Crystal; Space group; measured; Theory; Remark; Result
Hf2N2Se; P63/mmc; -; hybrid DFT (HSE06); -; "calculated smallest direct band-gap energy Eg,dir 2.84 eV; calculated band gap including spin-orbit coupling 1.42 eV; calculated lowest direct bandgap including spin-orbit interaction 2.79 eV"
VInF6; P-31c; -; hybrid DFT (HSE06); -; calculated smallest direct band-gap energy Eg,dir 3.71 eV
NpTl2O2Cl4; C2/m; -; hybrid DFT (HSE06); -; calculated smallest direct band-gap energy Eg,dir 2.80 eV
C4H12Co2N2O8P2; P-1; -; hybrid DFT (HSE06); -; calculated smallest direct band-gap energy Eg,dir 5.24 eV
Rb3TlCe2Se6; C2/m; -; hybrid DFT (HSE06); -; "calculated smallest direct band-gap energy Eg,dir 1.20 eV; calculated band gap including spin-orbit coupling 1.06 eV; calculated lowest direct bandgap including spin-orbit interaction 1.06 eV"
RbCo2SnCl8; R-3; -; hybrid DFT (HSE06); -; "calculated smallest direct band-gap energy Eg,dir 2.29 eV; calculated band gap including spin-orbit coupling 0.81 eV"
SrB2O5H2; P2/c; -; hybrid DFT (HSE06); -; calculated smallest direct band-gap energy Eg,dir 6.91 eV
VGaAc2O6; I4/m; -; hybrid DFT (HSE06); -; "calculated smallest direct band-gap energy Eg,dir 2.90 eV; mass density 9.00 g/cm3; E_hull (compound itself excluded from the hull) 4 meV atom⁻¹"
14H-silicon carbide; -; SiC (cubic, F-43m): smallest direct gap 6.0 eV (300 K); DFT (r2SCAN); -; calculated smallest direct band-gap energy Eg,dir 3.33 eV
Cs3Rh2O6; R-3; -; hybrid DFT (HSE06); -; calculated smallest direct band-gap energy Eg,dir 0.43 eV
RbBaN3H6; C2/c; -; hybrid DFT (HSE06); -; "calculated smallest direct band-gap energy Eg,dir 3.54 eV; calculated band gap including spin-orbit coupling 3.47 eV"
VInF4; C2/c; -; hybrid DFT (HSE06); -; calculated smallest direct band-gap energy Eg,dir 2.14 eV
Mo3TiK2O12; R-3m; -; DFT (r2SCAN); -; calculated smallest direct band-gap energy Eg,dir 2.29 eV
NiRb3O3; Cmcm; -; r²SCAN+U; -; calculated smallest direct band-gap energy Eg,dir 1.65 eV
NiFrAsO4; R-3; -; r²SCAN+U; -; "calculated smallest direct band-gap energy Eg,dir 3.50 eV; calculated band gap including spin-orbit coupling 3.47 eV"
Sr6TeSe3S2; C2/m; -; hybrid DFT (HSE06); -; "calculated smallest direct band-gap energy Eg,dir 2.88 eV; calculated band gap including spin-orbit coupling 2.61 eV; calculated lowest direct bandgap including spin-orbit interaction 2.73 eV"
ZrCu2TeS2; C2/m; -; hybrid DFT (HSE06); -; "calculated smallest direct band-gap energy Eg,dir 0.96 eV; calculated band gap including spin-orbit coupling 0.64 eV; calculated lowest direct bandgap including spin-orbit interaction 0.91 eV"
BiOCl (bismuth oxychloride); R-3m; BiOCl (P4/nmm): smallest direct gap 3.5 eV (298 K, optical absorption); r²SCAN+rVV10; -; calculated smallest direct band-gap energy Eg,dir 3.26 eV
CdAg2SiTe2Se2; C2; -; hybrid DFT (HSE06); -; "calculated smallest direct band-gap energy Eg,dir 1.33 eV; calculated band gap including spin-orbit coupling 1.17 eV; calculated lowest direct bandgap including spin-orbit interaction 1.17 eV"
SmPrO2Cl2; P4mm; -; hybrid DFT (HSE06); 4f levels left out; calculated smallest direct band-gap energy Eg,dir 6.06 eV
CoPSe; Pbca; -; hybrid DFT (HSE06); -; calculated smallest direct band-gap energy Eg,dir 1.78 eV
SnSrGeO5; C2/c; -; hybrid DFT (HSE06); -; "calculated smallest direct band-gap energy Eg,dir 4.42 eV; calculated band gap including spin-orbit coupling 4.35 eV; calculated lowest direct bandgap including spin-orbit interaction 4.42 eV"
CsCuMnSe2; Cmme; -; r²SCAN+rVV10; -; calculated smallest direct band-gap energy Eg,dir 1.86 eV
In4SnP4F24Cl2; C2; -; hybrid DFT (HSE06); -; calculated smallest direct band-gap energy Eg,dir 5.02 eV
SrCdO2H2Cl2; P3m1; -; hybrid DFT (HSE06); -; "calculated smallest direct band-gap energy Eg,dir 4.92 eV; calculated band gap including spin-orbit coupling 4.74 eV"
PuCuKS3; Cmcm; -; hybrid DFT (HSE06); -; calculated smallest direct band-gap energy Eg,dir 1.52 eV
ordered In0.5Ga0.5N; Pmc2_1; In0.5Ga0.5N (alloy, wurtzite, P63mc): band gap 1.75 eV (film, 295 K, optical absorption); DFT (r2SCAN); -; calculated smallest direct band-gap energy Eg,dir 0.85 eV
Hf2MgK2Se6; C2/m; -; hybrid DFT (HSE06); -; "calculated smallest direct band-gap energy Eg,dir 2.66 eV; calculated band gap including spin-orbit coupling 1.93 eV; calculated lowest direct bandgap including spin-orbit interaction 2.54 eV"
WNa2Te4O12; C2/c; -; hybrid DFT (HSE06); -; "calculated smallest direct band-gap energy Eg,dir 4.26 eV; calculated band gap including spin-orbit coupling 4.18 eV; calculated lowest direct bandgap including spin-orbit interaction 4.20 eV"
ordered Sc0.75In0.25N; P6_3/mmc; -; DFT (r2SCAN); -; calculated smallest direct band-gap energy Eg,dir 1.68 eV
Ba2ZnSnS5; Cmc21; -; r²SCAN+rVV10; -; "calculated smallest direct band-gap energy Eg,dir 0.90 eV; calculated band gap including spin-orbit coupling 0.90 eV"
MnMgP2O7; C2; -; GW (G₀W₀@r²SCAN); -; "calculated smallest direct band-gap energy Eg,dir 7.32 eV; calculated band gap including spin-orbit coupling 7.32 eV; quasiparticle weight at the valence band maximum 0.80; quasi-particle pole strength at the conduction band bottom 0.81"